r2SCAN+rVV10 gives PbRa3S4 [Pmmm, #47] a distance to the convex hull of 32 meV per atom, an atomisation energy per atom of 4.41 eV/atom, a mass density of 6.31 g/cc and a heat of formation with spin-orbit effects included of -1.822 eV/atom.

HSE06 gives HgPb2S5Sn2 [Cm, #8] an a-axis length of 7.364 Å, a b of 4.210 Å, a c of 16.79 Å, a mass density of 6.464 g/cc, a mean NN distance of 2.642 Å and a lattice parameter β (conventional cell) of 91.62 deg.

revPBE0 gives yttrium nitride (YN) [P6_3/mmc, #194] a calculated minimum direct band gap of 2.771 eV. In the lab, YN (Fm-3m) shows a smallest direct gap of 1.45 eV (powder, optical absorption edge).

r2SCAN gives the InS3Sc(01-12) surface [R3c, #161] a surface energy of 0.5 J m-2.

r2SCAN gives AlLi2Na3O8Si2 [Cmce, #64] an electron effective mass for density of states calculations of 0.50 m0, a 300 K effective density of conduction-band states NC of 8.8e+18 per cm³, a splitting between the lowest and second-lowest conduction bands of 1.37 eV, a hole effective mass of 14 m0, a hole DOS mass mdh of 11 m0 and a hole effective density of states (Nv) at 300 K of 9.7e+20 per cm³.

r2SCAN+rVV10 gives ordered GaSn0.5Ge0.5S3 [Fdd2, #43] a ∂Eg/∂p of 91.8 meV/GPa, a calculated dE_g/d ln V of -2.64 eV, a calculated aV (lowest direct gap) of -2.64 eV and a bulk modulus of elasticity of 28.7 GPa.

r2SCAN + spin-orbit coupling predicts that CoNi2V [P4/mmm, #123] has an orbital magnetic moment of vanadium with spins along c of -0.014 Bohr magnetons, an orbital moment μL of V for spins parallel to the a axis of -0.008 Bohr magnetons and an orbital moment μL of Co for spins parallel to the a axis of 0.038 Bohr magnetons.

r2SCAN predicts that IrLa2Ni3P4 [P-4m2, #115] has a Ni–P nearest-neighbor distance of 2.29 Å, an Ir–P nearest-neighbor distance of 2.42 Å and a La–P nearest-neighbor distance of 3.06 Å.

r2SCAN and r2SCAN+rVV10 gives Nd2(C3H2O6)3·6H2O [R32] an ε(0) of 5.

r2SCAN+DMFT at 600 K with a fixed double counting, paramagnetic predicts that Co2Cu3Y [Cmmm, #65] (double counting: fixed, bands: r2scan, kelvin: 600) has a paramagnetic DMFT band gap of 0.0 eV, a maximum single-axis long-lived local moment of the paramagnetic phase from DMFT of 0.53 Bohr magnetons and a maximum instantaneous local moment along a single axis (DMFT) of 1.47 Bohr magnetons.

r2SCAN predicts that Li4MoO5 [P-1, #2] (at 300 kelvin) has a 100 × F_cubic/F_harmonic at classical thermal displacements of 17, a percentage contribution of four-phonon processes to the scattering of heat-carrying phonons of 16 and a coherences' conductivity κC as a percentage of total lattice thermal conductivity of 27.

r2SCAN+rVV10 predicts that I4/mmm TaNi2(110) on P63/m Si3N4(0001) has a shortest distance across the interface of 1.96 Å and an interfacial dipole shift of -0.29 eV.